First-principles data

Crystal  Space group  Case  lab value  Method  Remark  Result
ScZr4In  Cmmm  -  -  PET-MAD-S 1.6 (machine-learned potential)  -  lowest optical-branch frequency at the BZ center (negative for an imaginary mode) 98.71 cm⁻¹
delafossite AgScO2  -  -  optical gap 3.8 eV (powder, diffuse reflectance)  HSE06  -  calculated electronic band gap 3.5 eV
Zr10FeSb5  I422  -  -  r2SCAN  -  calculated band-gap energy (incl. SOC) 0.00 eV
Na2PbV2O7  R32  -  -  r2SCAN  -  conduction-band effective mass 5.60 mₑ
I-4 Zr3Te(100) on Fm-3m MgO(100)  -  -  -  r2SCAN+rVV10  this method failed a lab check: work of separation  interfacial work of separation 0.944 J m-2
TiNbNi2Zn2  P-3m1  +2% uniaxial strain along [1-100]  -  PBEsol  -  lowest optical-branch frequency at the BZ center (negative for an imaginary mode) 104.1 cm⁻¹
RaSrCu2O4  P4/mmm  -  -  r2SCAN+U  -  average QTAIM charge of Ra 1.56 e; average QTAIM charge of Sr 1.58 e; average QTAIM charge of Cu 0.99 e; average QTAIM charge of O -1.28 e
tetracarbonyldichloroosmium(II)  P42/mnm  -  -  r2SCAN+rVV10  -  energy separation between the two highest valence bands 0.00 eV
Ag3Sn  I4/mmm  -  Ag3Sn (Cu3Ti type (oP8), Pmmn): resistivity 12.5 μΩ cm  PBEsol + SOC  -  electron-phonon resistivity at 300 K 10 μΩ·cm
P63cm GdInO3(10-10) on Pa-3 ZnSe2(100)  -  -  -  r2SCAN+rVV10 with HSE06 band edges  4f levels left out  valence band discontinuity ΔEv (positive if higher in the film) -1.80 eV; conduction band discontinuity ΔEc (positive if higher in the film) 0.0864 eV
copper interstitial at the interface between In0.5Ga0.5P and the GaAs(001) substrate  -  1.56×10¹⁴ cm⁻²  -  HSE06  -  segregation energy from bulk GaAs -0.08 eV; segregation energy from bulk In0.5Ga0.5P 0.07 eV; partition energy in In0.5Ga0.5P relative to GaAs -0.16 eV
half-Heusler ScNiSb  -  substitutional selenium impurity at the antimony site (Se_Sb)  -  r2SCAN with HSE06 band edges  -  trap level Et − Ev (0/+1) 0.37 eV; trap depth Ec − Et (0/+1) 0.03 eV
AgZn2GaTe4  I-42m  n-type conduction  -  HSE06 + SOC  -  S (600 K, doping 1e+18 cm⁻³) -310 μV K⁻¹; S (600 K, doping 1e+19 cm⁻³) -138 μV K⁻¹; S (600 K, doping 1e+20 cm⁻³) -85 μV K⁻¹
RbCuPuS3  Cmcm  -  -  r2SCAN+rVV10  -  Nv at 300 K 9.6e+19 cm⁻³; valence-band separation Ev1 − Ev2 within the VBM spin channel 0.19 eV; energy separation between the spin-up and spin-down valence-band maxima 0.44 eV
Yb2Cu2In  P4/mbm  -  -  r2SCAN  -  CIE L* 82; a* coordinate in CIELAB color space 1; CIELAB yellow-blue coordinate b* 7; CIELAB chroma C* 7
orthorhombic PbZrO3 (011)/cubic CsH (111) stack  -  -  -  r2SCAN+rVV10  -  interfacial work of separation 0.78 J m-2; shortest distance across the interface 1.96 angstrom; dipole-induced potential shift at the interface 2.98 eV
BaGa2Se4  Cccm  -  -  r2SCAN+rVV10  -  max. phonon frequency 291 cm⁻¹; centroid of the phonon DOS 143 cm⁻¹; first-moment Debye temperature 275 K; widest phononic band gap 20 cm⁻¹; phonon zero-point energy EZP 26.6 meV atom⁻¹; constant-volume specific heat capacity at 298 K 0.280 kJ/(kg K)
LaPS4  P21/m  -  -  r2SCAN+rVV10  -  average Bader volume of La 21.2 Å^3; average Bader volume of P 9.8 Å^3; average Bader volume of S 29.8 Å^3
Cs2U3(HPO3)4(PO4)2  C2/m  -  -  r2SCAN+U  -  B/G 2.37; speed of sound (longitudinal) 3.38 km/s; transverse sound velocity 1.75 km/s; average speed of sound 1.96 km/s; Debye temperature 233 K; theoretical minimum κL 0.61 W/m·K
Ca2Ru7O18  P-1  -  -  r2SCAN  -  single-crystal elastic constant C24 -30.0 GPa; single-crystal elastic constant C25 3.7 GPa; single-crystal elastic constant C26 -30.5 GPa; single-crystal elastic constant C34 -9.1 GPa; single-crystal elastic constant C35 -26.7 GPa; single-crystal elastic constant C36 6.7 GPa
BiScTe3  R3m  -  -  HSE06+D3  -  ΔHf -0.8 eV/atom
Ba3Pt4Al4  Cmcm  -  -  r2SCAN  -  F_vib including zero-point energy at 50 K 25 meV atom⁻¹; F_vib including zero-point energy at 100 K 18 meV atom⁻¹; F_vib including zero-point energy at 200 K -8 meV atom⁻¹; F_vib including zero-point energy at 298 K -46 meV atom⁻¹; F_vib including zero-point energy at 600 K -204 meV atom⁻¹; F_vib including zero-point energy at 1000 K -474 meV atom⁻¹
RhAgZn6  Pmm2  -  -  r2SCAN  -  bulk elastic modulus 123 GPa
Cs3HgCl5  Pnma  (001) surface plane, top layer Cl, then Cl and 2 Cs, from the bulk band edges  -  r2SCAN+rVV10  -  E_vac − E_CBM 3.8 eV
4M-yttrium selenide fluoride  -  selenium vacancy (V_Se), lattice site 2e (0.16, 0.25, 0.99), growth environment where the defect forms most readily  -  r2SCAN with HSE06 band edges  further charges may be stable  E_form (EF at midgap) 0.71 eV
Cs2Hg3Ge2S8  P-1  -  -  r2SCAN+rVV10  -  bulk elastic modulus 21 GPa
amorphous SiO2/largely crystalline HfO2 with a layer of La-Tm oxide containing 50% La and 50% Tm  -  -  -  r2SCAN  a learned potential made the glass  threshold voltage shift ΔVth -0.441 V; change in thickness on adding the layer 2.691 angstrom; formation energy E_f per cation (crystalline oxide reference) -0.215 eV
gittinsite (CaZrSi2O7)  -  n-type conduction  -  HSE06 + SOC  -  S (600 K, doping 1e+18 cm⁻³) -756 μV K⁻¹; S (600 K, doping 1e+19 cm⁻³) -558 μV K⁻¹; S (600 K, doping 1e+20 cm⁻³) -360 μV K⁻¹; S (600 K, doping 1e+21 cm⁻³) -172 μV K⁻¹
Sr3NiP2  Pnma  -  -  r2SCAN + SOC  -  VB spin splitting 0.00 meV; linear-in-k valence-band spin-splitting parameter 0.00 eV Å; spin splitting of the conduction band 0.00 meV; conduction-band spin-splitting coefficient α 0.00 eV Å
Ti4PSe5  C2/m  -  -  r2SCAN  -  single-crystal elastic constant C46 -6.8 GPa
Y6Mg5Bi  Immm  (011) surface plane, top layer Mg, then Y, Mg, Y, Mg and Y  -  r2SCAN  -  workfunction 3.2 eV
P4/mmm NbIr(100) on Cc Cu2GeSe3(010)  -  -  -  r2SCAN+rVV10 with HSE06 band edges  this method failed a lab check: a barrier's change between two metals on one substrate  Ec − EF at the interface 0.114 eV; EF − Ev at the interface 0.370 eV